{"compound": "LaMgNi2Ga2", "space_group": "P-3m1, #164", "system": "under 9 GPa", "method": "r2SCAN meta-GGA", "lattice constant a [angstrom]": 4.099, "cell length c [angstrom]": 6.818, "mass density [g/cm³]": 7.030, "average distance from each atom to its closest neighbor [angstrom]": 2.547, "shortest Ga–neighbor distance in the first coordination shell [angstrom]": 2.407, "distance from Ga to its farthest first-shell neighbor [angstrom]": 2.421}
{"compound": "SnCl2", "space_group": "C2/m, #12", "system": "(100)-plane biaxial strain: +1.2%", "method": "r2SCAN+rVV10", "lattice constant a [angstrom]": 12.01, "lattice parameter b [angstrom]": 4.217, "cell length c [angstrom]": 9.633, "mass density [g/cm³]": 3.872, "average distance from each atom to its closest neighbor [angstrom]": 2.737, "shortest Cl–neighbor distance in the first coordination shell [angstrom]": 2.627, "measured": "unstrained SnCl2 (Pnma): density = 3.95 g/cm³ (given as specific gravity)"}
{"compound": "GaAl4N5", "space_group": "I4/m, #87", "method": "HSE06 hybrid DFT", "lattice constant a [angstrom]": 6.439, "cell length c [angstrom]": 4.068, "mass density [g/cm³]": 4.878, "average distance from each atom to its closest neighbor [angstrom]": 2.008, "shortest Al–neighbor distance in the first coordination shell [angstrom]": 2.001, "distance from Al to its farthest first-shell neighbor [angstrom]": 2.044}
{"compound": "MgMoN2", "space_group": "P6_3/mmc, #194", "method": "DFT (PBEsol)", "lattice constant a [angstrom]": 2.899, "cell length c [angstrom]": 10.51, "mass density [g/cm³]": 6.440, "average distance from each atom to its closest neighbor [angstrom]": 2.118, "shortest Mo–neighbor distance in the first coordination shell [angstrom]": 2.108, "distance from Mo to its farthest first-shell neighbor [angstrom]": 2.108, "measured": "a = 2.911, c = 10.55 Å (powder XRD)"}